{"compound": "CsTaO3", "space_group": "R-3", "method": "DD-RSH-CAM", "calculated band gap Eg [eV]": 7.53}
{"compound": "tetragonal Co₃Ni₁₂Ga", "space_group": "No. 123", "method": "r²SCAN", "calculated band gap Eg [eV]": 0.00}
{"compound": "tetragonal LiAg₄F₅", "space_group": "No. 79", "method": "HSE", "calculated band gap Eg [eV]": 1.67}
{"compound": "triclinic C₁₃H₁₇NO₃S₃", "space_group": "No. 2", "method": "HSE", "calculated band gap Eg [eV]": 3.58}
{"compound": "AgCrVO4", "space_group": "Pmmn", "method": "r2SCAN+U", "calculated band gap Eg [eV]": 0.18}
{"compound": "tetragonal LaRuIrSi₂", "space_group": "No. 119", "method": "HSE", "calculated band gap Eg [eV]": 0.00}
{"compound": "Li3PmSc2S6", "space_group": "C2/m", "method": "HSE", "remark": "4f levels left out", "calculated band gap Eg [eV]": 2.62}
{"compound": "cubic BaSrFeTaO₆", "space_group": "No. 216", "method": "r²SCAN", "remark": "not the ground state", "calculated band gap Eg [eV]": 1.14}
{"compound": "monoclinic CuMg₂Cl₆", "space_group": "No. 12", "method": "HSE", "calculated band gap Eg [eV]": 2.17}
{"compound": "orthorhombic NbTa", "space_group": "No. 65", "system": "on the lattice of NbMo", "method": "GGA-PBEsol", "calculated band gap Eg [eV]": 0.00}
{"compound": "antifluorite Mg₂Ge", "system": "on the r2SCAN structure", "method": "an optimally tuned hybrid with spin-orbit coupling", "calculated band gap Eg [eV]": 0.46, "experiment": "band gap 0.74 eV (extrapolated to 0 K)"}
{"compound": "KSrLaV2O8", "space_group": "R3m", "method": "G0W0 with spin-orbit coupling", "calculated band gap Eg [eV]": 5.56}
{"compound": "hexagonal Hf₂GeSb", "space_group": "No. 194", "method": "r²SCAN", "calculated band gap Eg [eV]": 0.00}
{"compound": "hexagonal RbNbS₂", "space_group": "No. 194", "method": "HSE", "calculated band gap Eg [eV]": 1.01}
{"compound": "tetragonal BiAl₂Te₄", "space_group": "No. 126", "method": "DD-r2SCANH with spin-orbit coupling", "calculated band gap Eg [eV]": 1.52}
{"compound": "orthorhombic Cs₂CuNbSe₄", "space_group": "No. 70", "method": "r2SCAN+rVV10", "calculated band gap Eg [eV]": 1.87}
{"compound": "orthorhombic YCuS₂", "space_group": "No. 62", "method": "HSE", "calculated band gap Eg [eV]": 2.67}
{"compound": "tetragonal InAl₂P₂As", "space_group": "No. 119", "system": "-4.5% biaxial strain in the (110) plane, other dimensions held", "method": "GGA-PBEsol", "calculated band gap Eg [eV]": 1.06}
{"compound": "tetragonal Ca₂MgNSb", "space_group": "No. 123", "method": "N12-SX", "calculated band gap Eg [eV]": 0.00}
{"compound": "triclinic MnO(SO₄)", "space_group": "No. 2", "method": "HSE", "calculated band gap Eg [eV]": 0.87}
{"compound": "cubic Ba₂AlNbO₆", "space_group": "No. 225", "system": "at 3 GPa", "method": "HSE", "calculated band gap Eg [eV]": 4.50}
{"compound": "cubic AcAu₃Sc₄O₁₂", "space_group": "No. 204", "method": "r²SCAN", "calculated band gap Eg [eV]": 2.09}
{"compound": "tetragonal Ba₂SeH₂", "space_group": "No. 139", "system": "+1.6% uniaxial strain along [100], other dimensions held", "method": "ωB97X", "calculated band gap Eg [eV]": 7.55}
{"compound": "rhombohedral CuNiAl₁₂", "space_group": "No. 148", "method": "HSE", "calculated band gap Eg [eV]": 0.00}
{"compound": "monoclinic Sm₂MgSnO₆", "space_group": "No. 14", "method": "an optimally tuned hybrid", "remark": "4f levels left out", "calculated band gap Eg [eV]": 6.74}
{"compound": "monoclinic MnAl₂I₆Cl₂", "space_group": "No. 12", "method": "HSE", "calculated band gap Eg [eV]": 3.90}
{"compound": "Rb2SrXeO6", "space_group": "Fm-3m", "method": "HSE", "calculated band gap Eg [eV]": 3.79}
{"compound": "Ca5AsN5", "space_group": "Pbcm", "method": "HSE", "calculated band gap Eg [eV]": 2.88}
{"compound": "orthorhombic KSr₂GaO₄", "space_group": "No. 63", "method": "HSE", "calculated band gap Eg [eV]": 3.86}
{"compound": "rhombohedral NaLuTe₂", "space_group": "No. 166", "method": "WC", "calculated band gap Eg [eV]": 1.17}
{"compound": "monoclinic Sc₂Au₂Cd₃", "space_group": "No. 12", "method": "DFT-LDA", "calculated band gap Eg [eV]": 0.00}
{"compound": "tetragonal SrMgSb", "space_group": "No. 139", "system": "on the lattice of CaMgSb", "method": "HSE", "calculated band gap Eg [eV]": 0.00}